Computed values

With r2SCAN, we obtain for YScSb$_{2}$ [P4/mmm, no. 123] a phonon-limited resistivity at 300 K along the best direction in r2SCAN of 22.28 μΩ cm, a ratio of the highest to the lowest resistivity by direction in r2SCAN of 1.22, a phonon-limited resistivity at 77 K by Ziman's formula in r2SCAN of 3.86 μΩ cm, a rise of the phonon-limited resistivity with temperature at 300 K in r2SCAN of 0.36 % per K, a Drude lifetime of the electrons at 300 K in r2SCAN of 41.4 fs and a plasma energy in r2SCAN of 2.16 eV.
Calculations on 4Hb-tantalum diselenide with r2SCAN yield a volume of 23.1 Å³/atom. Experimentally, TaSe2 (P63/mmc) has a volume of 21.75 Å³/atom (diffraction).
With rev-vdW-DF2, we obtain for NaOs2O2Br6 [Immm] a computed band gap of a free layer of 0.00 eV.
With PBEsol, we obtain for ZrW$_{3}$Al$_{2}$C$_{2}$ [P3m1, no. 156] a bulk modulus of 198 GPa.
With PBEsol, we obtain for Zn4Se3S [P-43m] a volume of 21.6 Å³/atom.
With PBEsol+DMFT at 600 K with a fixed double counting, paramagnetic, we obtain for TmMn$_{4}$Ge$_{2}$ [P4$_{2}$/mnm, no. 136] (double counting: fixed, kelvin: 600) (remark: 4f levels left out; 4f moments left out) a paramagnet's gap by DMFT of 0.0 eV, a paramagnet's largest lasting local moment along one axis by DMFT of 3.1 μB and a largest instantaneous local moment along one axis by DMFT of 3.39 μB.
With HSE06+D3, we obtain for HfSnSe2S [Pnma] a computed band gap of 1.09 eV.
With r2SCAN, we obtain for V3AlC [Pm-3m] a shear modulus of 103 GPa and a Young's modulus of 257 GPa.
With PET-OMAD-S (machine-learned potential), we obtain for In2PAs [P3m1] (remark: without LO-TO splitting) a highest zone-center phonon of 297 cm-1.
Calculations on K3RhF6 [R-3] (temperature: 300) with Boltzmann equation in PET-MAD, on a structure that the potential relaxed and DFT didn't yield a mean lattice thermal conductivity at 300 K by the Boltzmann equation in a learned potential of 1.19 W/(m K), a lattice thermal conductivity in its best direction at 300 K by the Boltzmann equation in a learned potential of 1.25 W/(m K), a lattice thermal conductivity in its worst direction at 300 K by the Boltzmann equation in a learned potential of 1.09 W/(m K), a ratio of the best direction's lattice thermal conductivity to the worst's at 300 K by the Boltzmann equation in a learned potential of 1.15, a mean lattice thermal conductivity with one isotope of each element at 300 K by the Boltzmann equation in a learned potential of 1.19 W/(m K) and a mean width of the phonons, as a share of their frequency, at 300 K by the Boltzmann equation in a learned potential of 5.9 %.
With r2SCAN, we obtain for cryolite (sodium hexafluoroaluminate) a density of 3.02 g/cm³, an energy above competing phases of -34 meV/atom and a cohesive energy of 4.61 eV/atom. Measurements on Na3AlF6 (P21/c) find a density of 2.95 g/cm³ (cryolite, given as specific gravity).
Calculations on Ba$_{3}$TaTe$_{5}$ [P-62m, no. 189] with r²SCAN+rVV10 yield a largest atomic moment of 0.48 μB, a magnetisation of 0.04 T, a size of the spin polarisation at Fermi level of 34 % and a lead of parallel spins over the best other order of 66 meV per magnetic atom.